Simulation summary

Within GGA-PBEsol, Sc2TiNbGe2 in P-4m2 is found to have a ρ(300 K) of 53.1 uOhm cm.
Within r²SCAN, the (105) surface of Sr7Bi2F10 in I4/mmm is found to have an E$_{vac}$ − E$_{F}$ of 2.50 eV.
U$_{2}$Am$_{3}$O$_{10}$ in C2/m was studied in r2SCAN+U, where its cell volume per atom equals 13.2 A^3/atom.
The 121Sb Mössbauer spectrum of Ba2Ni2Sb2N in C2/m was studied in r²SCAN, where its Sb isomer shift δ (vs. InSb) equals 0.71 mm/s, its Sb Mössbauer quadrupole coupling constant e²qQ equals 4.98 mm/s, its principal EFG component V$_{zz}$ at the Sb site equals -11.3 ×10²¹ V/m² and its quadrupole asymmetry parameter for antimony equals 0.79.
fct CoPt (biaxial ε$_{∥}$ = -2.25%, (001) plane) was studied in GGA-PBEsol, where its net magnetic moment μ equals 1.08 μB/atom. When unstrained CoPt (P4/mmm) is measured, the net moment is 1.2 μB/atom.
Y$_{2}$AlSi$_{3}$ in Fmmm was studied in r²SCAN, where its cell volume per atom equals 19.6 A^3/atom.
Na$_{3}$LiMo$_{2}$O$_{8}$·6H$_{2}$O in R3c was studied in r²SCAN, where its shear modulus of elasticity equals 15.8 GPa, its Young's modulus of elasticity equals 40.6 GPa, its Poisson coefficient equals 0.28, its volumetric mass density equals 2.50 g/cm³, its incompressibility K equals 31.3 GPa and its elastic anisotropy index Aᵁ equals 0.15.
Within vdW-DF2, the (001) surface of AuSn$_{2}$ in C2/c (4.3 Å thick) (remark: doubtful: it includes the strain energy of another functional's geometry) is found to have a surface formation energy of 0.24 J m⁻².
scandium(III) telluride (Sc$_{2}$Te$_{3}$) in C2/c was studied in r2SCAN+rVV10, where its Fermi-level DOS including spin-orbit effects equals 0.011 per eV per atom.
Within r2SCAN+rVV10, Cd$_{4}$Te$_{2}$SeS in I$\bar{4}$2m is found to have a principal EFG component V$_{zz}$ at the S site of -2.29 ×10²¹ V/m², a quadrupole asymmetry parameter for sulfur of 0.00, an absolute value of eQV_zz/h at the sulfur nucleus of 3.84 MHz and a frequency of the uppermost S NQR line of 1.92 MHz.
R-3 La4Ti3O12(0001) on R-3m KPrTe2(0001) was studied in r2SCAN+rVV10, where its work of separation equals 0.77 J m⁻², its smallest cross-interface atomic separation equals 2.51 Å and its interfacial dipole energy equals 1.73 eV.
TiPt$_{6}$In in P4/mmm was studied in r²SCAN, where its cell volume per atom equals 15.6 A^3/atom.
C$_{4}$H$_{14}$MoN$_{2}$S$_{4}$ in P$\bar{1}$ was studied in r2SCAN+rVV10, where its effective electron mass at 15° to the [10$\bar{1}$] direction equals 3.7 m₀, its effective electron mass at 6° to the [101] direction equals 6.0 m₀ and its electron effective mass perpendicular to the ac plane equals 43 m₀.
Within r²SCAN, the (112) surface of HfCoAl2 in Cmcm (no spin) is found to have an E$_{vac}$ − E$_{F}$ of 4.42 eV.
double perovskite Sr$_{2}$LuRuO$_{6}$ (T = 300 K) was studied in r²SCAN, where its 3rd-order/2nd-order force ratio in percent for thermal displacements with classical statistics equals 15, its four-phonon scattering as a percentage of all scattering of heat-carrying phonons equals 9 and its coherences' conductivity κ$_{C}$ as a percentage of total lattice thermal conductivity equals 12.
ScSiTe3 in P-31m was studied in r2SCAN+rVV10, where its mean Bader charge on scandium atoms equals 1.69 e, its mean Bader charge on silicon atoms equals 0.72 e and its mean Bader charge on tellurium atoms equals -0.80 e.
NaSc3Cl8 in R-3m was studied in r2SCAN+rVV10, where its DOS at the Fermi level equals 0.25 per eV per atom.
MgPd2Cu in Fm-3m was studied in LDA (remark: doubtful: it includes the strain energy of another functional's geometry), where its enthalpy of formation equals -0.47 eV per atom.
Within r²SCAN, KHg2-type SrAl$_{2}$ is found to have an unscreened plasma energy ħω_pl of 2.4 eV, an rms Fermi velocity √⟨v_F²⟩ of 0.59 ×10⁶ m/s, a density of states at the Fermi level for both spins of 0.16 per eV per atom, an Eliashberg coupling constant λ of 0.14, an electron–phonon transport coupling constant λ$_{tr}$ of 0.14 and a phonon energy ħω where cumulative λ$_{tr}$(ω) reaches λ$_{tr}$/2 of 22 meV.
La$_{2}$Au$_{6}$Si$_{3}$ in P$\bar{6}$2m was studied in r²SCAN, where its ε″ (interband, 0.5 eV) equals 80, its ε″ (interband, 0.75 eV) equals 55, its ε″ (interband, 1 eV) equals 34, its ε″ (interband, 1.25 eV) equals 28, its ε″ (interband, 1.5 eV) equals 21 and its ε″ (interband, 2 eV) equals 13.
LiCuPo in F-43m was studied in r²SCAN, where its shear modulus of elasticity equals 28 GPa and its Young's modulus of elasticity equals 72 GPa.
Within r²SCAN, EuAgIn in Imm2 is found to have a shortest Ag–In distance of 2.83 Å, a shortest Eu–Ag distance of 3.31 Å and a shortest Eu–In distance of 3.36 Å.
Sc$_{3}$HfSi$_{8}$ in Pmm2 was studied in r²SCAN, where its Fermi-level DOS including spin-orbit effects equals 0.29 per eV per atom and its cohesive energy E$_{c}$ including the spin-orbit interaction equals 5.13 eV per atom.
Within r²SCAN, Yb$_{4}$Rh$_{7}$As$_{6}$ in Im$\bar{3}$m is found to have a d ln M/d ln V of -0.40 and an incompressibility K of 137 GPa.